First-principles data

Formula, Space group, System, Functional, Remark, Result, experimental value
tetragonal TaAs (tantalum arsenide), I41md, +1% uniaxial strain along [100], optPBE-vdW, -, "energy relative to the unstrained cell 0.812 meV/atom; uniaxial stress, positive in tension 1.486 GPa", -
WMoTeSe2S, P3m1, -, r2SCAN+rVV10, -, shear modulus 35.4 GPa; Young's modulus 86.3 GPa; Poisson ratio 0.22; density 7.83 g/cm³; hydrostatic bulk modulus 39.8 GPa; universal anisotropy index 3.8, -
orthorhombic Li2CuBrCl2, Cmc21, -, r2SCAN meta-GGA, -, mean electron effective mass 0.43 electron masses, -
tetragonal AlVO4 (aluminium vanadate), I-4, "(112) surface plane, top layer a half layer of O, then AlV, from the bulk band edges", r2SCAN meta-GGA, -, surface electron affinity 5.09 eV, -
ferroselite (iron diselenide), -, at 600 K, r2SCAN meta-GGA, -, median free path (heat carriers) 22 nm; median speed (heat carriers) 2.9 km/s; median lifetime (heat carriers) 7.6 ps, -
cubic CaIn, Pm-3m, -, r2SCAN meta-GGA, -, wavelength (dip in reflectance) 510 nm; reflectance (dip in reflectance) 48 %, -
monoclinic Zn2InGaO5, Cm, -, HSE06 hybrid DFT, -, calculated band gap 2.36 eV, "Zn2InGaO5 (P63/mmc): band gap = 3.23 eV (powder, optical gap)"
SrLaMgSbO6, Pc, -, r2SCAN meta-GGA, -, formation energy -2.87 eV per atom, -
orthorhombic LaAgAs2, Fmm2, -, r2SCAN meta-GGA, -, formation energy -0.95 eV per atom, -
In3V2F9, R-3c, -, r2SCAN+U, -, mean electron effective mass 45.00 electron masses, -
orthorhombic Rb2AgNbSe4, Fddd, -, r2SCAN+rVV10 shifted to the HSE06 gap, -, refractive index at 589 nm (along a) 2.59; refractive index at 589 nm (along b) 2.50; refractive index at 589 nm (along c) 2.44, -
(010) orthorhombic MgZr3Pt2PdAl2 surface, Amm2, 18.6 Å film, HSE06 hybrid DFT, doubtful: it includes the strain energy of another functional's geometry, surface energy 2.20 J/m², -